Simulation summary

Q: What does r2SCAN+rVV10 shifted to the HSE06 gap give for GaSb3Se6 [Cmc21]?
A: The n(0) is 3.28, the ε∞ is 10.8, the 589 nm refractive index is 4.31, the long-wavelength refractive-index anisotropy is 0.208, the birefringence Δn at 589 nm is 0.539 and the direct optical absorption onset E_onset at 1 μm⁻¹ is 1.63 eV.

Q: What does r2SCAN+rVV10 shifted to the HSE06 gap give for GaRhSe3 [Pnma]?
A: The n(0) is 3.04, the ε∞ is 9.24, the 589 nm refractive index is 3.75, the long-wavelength refractive-index anisotropy is 0.215, the birefringence Δn at 589 nm is 0.324 and the direct optical absorption onset E_onset at 1 μm⁻¹ is 2.18 eV.

Q: What does r2SCAN+rVV10 shifted to the HSE06 gap give for At2GeLa2 [P-3m1]?
A: The n(0) is 3.38, the ε∞ is 11.4, the 589 nm refractive index is 2.75, the long-wavelength refractive-index anisotropy is 0.659, the birefringence Δn at 589 nm is 0.349 and the direct optical absorption onset E_onset at 1 μm⁻¹ is 0.74 eV.

Q: What does r2SCAN+U+rVV10 shifted to the HSE06 gap give for VIBr3 [Pmn21]?
A: The n(0) is 2.14, the ε∞ is 4.57, the 589 nm refractive index is 2.15, the long-wavelength refractive-index anisotropy is 0.143, the birefringence Δn at 589 nm is 0.566 and the direct optical absorption onset E_onset at 1 μm⁻¹ is 1.76 eV.

Q: What does r2SCAN+rVV10 shifted to the HSE06 gap give for AgBiSr2 [Fm-3m]?
A: The n(0) is 6.86, the ε∞ is 47.1, the 589 nm refractive index is 3.49, the direct optical absorption onset E_onset at 1 μm⁻¹ is 0.30 eV, the calculated absorption edge offset above Eg is 0.24 eV and the direct optical absorption onset E_onset at 10 μm⁻¹ is 0.50 eV.

Task: estimate the r2SCAN shifted to the HSE06 gap result for potassium sodalite (Al3ClK4O12Si3).
Answer: n(0) 1.48, ε∞ 2.20, 589 nm refractive index 1.49, Abbe coefficient 71, direct optical absorption onset E_onset at 1 μm⁻¹ 6.75 eV and calculated absorption edge offset above Eg 0.45 eV

Q: What does r2SCAN+rVV10 shifted to the HSE06 gap give for C6H18I4N2Pb [P21/c]?
A: The n(0) is 1.99, the ε∞ is 3.98, the 589 nm refractive index is 2.11, the long-wavelength refractive-index anisotropy is 0.051, the birefringence Δn at 589 nm is 0.094 and the Abbe coefficient is 9.4.

Q: What does r2SCAN+rVV10 shifted to the HSE06 gap give for C4H12B10O4 [P-1]?
A: The n(0) is 1.72, the ε∞ is 2.95, the 589 nm refractive index is 1.74, the long-wavelength refractive-index anisotropy is 0.099, the birefringence Δn at 589 nm is 0.104 and the Abbe coefficient is 50.

Q: What does r2SCAN+U shifted to the HSE06 gap give for CaMnO6SrTi [P4mm]?
A: The n(0) is 2.37, the ε∞ is 5.61, the 589 nm refractive index is 2.57, the long-wavelength refractive-index anisotropy is 0.057, the birefringence Δn at 589 nm is 0.152 and the direct optical absorption onset E_onset at 1 μm⁻¹ is 2.29 eV.

Task: estimate the r2SCAN shifted to the HSE06 gap result for Sr2RhH5 [I4mm].
Answer: n(0) 2.51, ε∞ 6.28, 589 nm refractive index 2.05, long-wavelength refractive-index anisotropy 0.384, birefringence Δn at 589 nm 0.363 and direct optical absorption onset E_onset at 1 μm⁻¹ 1.29 eV

Q: What does r2SCAN shifted to the HSE06 gap give for Ba2Be2CeP4 [C2/m]?
A: The n(0) is 3.29, the ε∞ is 10.8, the 589 nm refractive index is 3.39, the long-wavelength refractive-index anisotropy is 0.307, the birefringence Δn at 589 nm is 0.448 and the direct optical absorption onset E_onset at 1 μm⁻¹ is 1.46 eV.

Task: estimate the r2SCAN+rVV10 shifted to the HSE06 gap result for AgGeO3 [Pmma].
Answer: n(0) 2.35, ε∞ 5.53, 589 nm refractive index 3.37, long-wavelength refractive-index anisotropy 0.796, birefringence Δn at 589 nm 2.472 and direct optical absorption onset E_onset at 1 μm⁻¹ 2.27 eV

Q: What does r2SCAN shifted to the HSE06 gap give for CdCs2O4Sn [I-4]?
A: The n(0) is 1.83, the ε∞ is 3.35, the 589 nm refractive index is 1.88, the long-wavelength refractive-index anisotropy is 0.041, the birefringence Δn at 589 nm is 0.041 and the Abbe coefficient is 21.

Task: estimate the r2SCAN shifted to the HSE06 gap result for ClO4TmW [P-1].
Answer: n(0) 1.90, ε∞ 3.61, 589 nm refractive index 1.93, long-wavelength refractive-index anisotropy 0.069, birefringence Δn at 589 nm 0.074 and Abbe coefficient 36

Q: What does r2SCAN+rVV10 shifted to the HSE06 gap give for AgBr4NaSn [Imma]?
A: The n(0) is 2.07, the ε∞ is 4.29, the 589 nm refractive index is 2.18, the long-wavelength refractive-index anisotropy is 0.025, the birefringence Δn at 589 nm is 0.021 and the Abbe coefficient is 13.

Task: estimate the r2SCAN+rVV10 shifted to the HSE06 gap result for K8Sb2Se [Immm].
Answer: n(0) 2.35, ε∞ 5.51, 589 nm refractive index 2.78, long-wavelength refractive-index anisotropy 0.050, birefringence Δn at 589 nm 0.243 and direct optical absorption onset E_onset at 1 μm⁻¹ 1.34 eV

Q: What does r2SCAN shifted to the HSE06 gap give for K6Be4O(CO3)6 [R-3]?
A: The n(0) is 1.50, the ε∞ is 2.24, the 589 nm refractive index is 1.51, the long-wavelength refractive-index anisotropy is 0.012, the birefringence Δn at 589 nm is 0.012 and the Abbe coefficient is 70.

Task: estimate the r2SCAN+U shifted to the HSE06 gap result for B4BiMn3O12 [C2].
Answer: n(0) 2.01, ε∞ 4.06, 589 nm refractive index 2.08, long-wavelength refractive-index anisotropy 0.270, birefringence Δn at 589 nm 0.313 and Abbe coefficient 19

Task: estimate the r2SCAN+rVV10 shifted to the HSE06 gap result for CrSe6Tl2Zr2 [C2/m].
Answer: n(0) 3.46, ε∞ 12.0, 589 nm refractive index 3.05, long-wavelength refractive-index anisotropy 0.788, birefringence Δn at 589 nm 0.441 and direct optical absorption onset E_onset at 1 μm⁻¹ 0.97 eV

Q: What does r2SCAN+rVV10 shifted to the HSE06 gap give for Cs2NbS2Se [C2/m]?
A: The n(0) is 2.11, the ε∞ is 4.43, the 589 nm refractive index is 2.30, the long-wavelength refractive-index anisotropy is 0.231, the birefringence Δn at 589 nm is 0.374 and the direct optical absorption onset E_onset at 1 μm⁻¹ is 2.09 eV.

Q: What does r2SCAN+rVV10 shifted to the HSE06 gap give for SbOF3 [P42/mnm]?
A: The n(0) is 1.60, the ε∞ is 2.57, the 589 nm refractive index is 1.62, the long-wavelength refractive-index anisotropy is 0.076, the birefringence Δn at 589 nm is 0.079 and the Abbe coefficient is 47.

Q: What does r2SCAN+rVV10 shifted to the HSE06 gap give for Mg3Hg2Se5 [I-4m2]?
A: The n(0) is 2.48, the ε∞ is 6.16, the 589 nm refractive index is 2.67, the long-wavelength refractive-index anisotropy is 0.034, the birefringence Δn at 589 nm is 0.128 and the direct optical absorption onset E_onset at 1 μm⁻¹ is 1.47 eV.

Task: estimate the r2SCAN+U shifted to the HSE06 gap result for vanadium(III) fluoride [C2/c].
Answer: n(0) 1.63, ε∞ 2.66, 589 nm refractive index 1.69, long-wavelength refractive-index anisotropy 0.038, birefringence Δn at 589 nm 0.052 and Abbe coefficient 10
In the lab, VF3 (R-3c) shows a refractive index of 1.544 (at 589 nm, along c).

Task: estimate the r2SCAN+U shifted to the HSE06 gap result for Cl6Li2PbV [R3].
Answer: n(0) 1.88, ε∞ 3.54, 589 nm refractive index 1.93, long-wavelength refractive-index anisotropy 0.011, birefringence Δn at 589 nm 0.011 and Abbe coefficient 26

Task: estimate the r2SCAN+U shifted to the HSE06 gap result for ClFeLiO4W [P21/m].
Answer: n(0) 1.88, ε∞ 3.54, 589 nm refractive index 1.93, long-wavelength refractive-index anisotropy 0.042, birefringence Δn at 589 nm 0.051 and Abbe coefficient 27

Q: What does r2SCAN shifted to the HSE06 gap give for GeLiS7Y3 [P63]?
A: The n(0) is 2.52, the ε∞ is 6.36, the 589 nm refractive index is 2.66, the long-wavelength refractive-index anisotropy is 0.039, the birefringence Δn at 589 nm is 0.047 and the Abbe coefficient is 14.

Task: estimate the r2SCAN+rVV10 shifted to the HSE06 gap result for Cl3H2Na [P21/m].
Answer: n(0) 1.57, ε∞ 2.47, 589 nm refractive index 1.59, long-wavelength refractive-index anisotropy 0.094, birefringence Δn at 589 nm 0.099 and Abbe coefficient 51

Q: What does r2SCAN shifted to the HSE06 gap give for Na2S6Si2Zn [Cc]?
A: The n(0) is 2.08, the ε∞ is 4.33, the 589 nm refractive index is 2.15, the long-wavelength refractive-index anisotropy is 0.026, the birefringence Δn at 589 nm is 0.032 and the Abbe coefficient is 23.

Q: What does r2SCAN+U shifted to the HSE06 gap give for monoclinic lanthanum cobalt manganite?
A: The n(0) is 2.42, the ε∞ is 5.86, the 589 nm refractive index is 2.62, the long-wavelength refractive-index anisotropy is 0.024, the birefringence Δn at 589 nm is 0.027 and the direct optical absorption onset E_onset at 1 μm⁻¹ is 3.04 eV.
Experiment gives La2CoMnO6 (P21/c) an electronic permittivity of 3.84 (monoclinic double perovskite, ceramic, 300 K, infrared reflectivity).

Q: What does r2SCAN shifted to the HSE06 gap+SOC give for Rb3Bi(PO4)2 [P-3m1]?
A: The n(0) is 1.72, the ε∞ is 2.95, the 589 nm refractive index is 1.75, the long-wavelength refractive-index anisotropy is 0.012, the birefringence Δn at 589 nm is 0.014 and the Abbe coefficient is 35.

Q: What does r2SCAN shifted to the HSE06 gap give for beta-rubidium silanide?
A: The n(0) is 1.87, the ε∞ is 3.48, the 589 nm refractive index is 1.98, the long-wavelength refractive-index anisotropy is 0.044, the birefringence Δn at 589 nm is 0.085 and the Abbe coefficient is 8.7.

Q: What does r2SCAN shifted to the HSE06 gap give for strontium metaniobate [Pbam]?
A: The n(0) is 2.13, the ε∞ is 4.52, the 589 nm refractive index is 2.19, the long-wavelength refractive-index anisotropy is 0.143, the birefringence Δn at 589 nm is 0.169 and the Abbe coefficient is 26.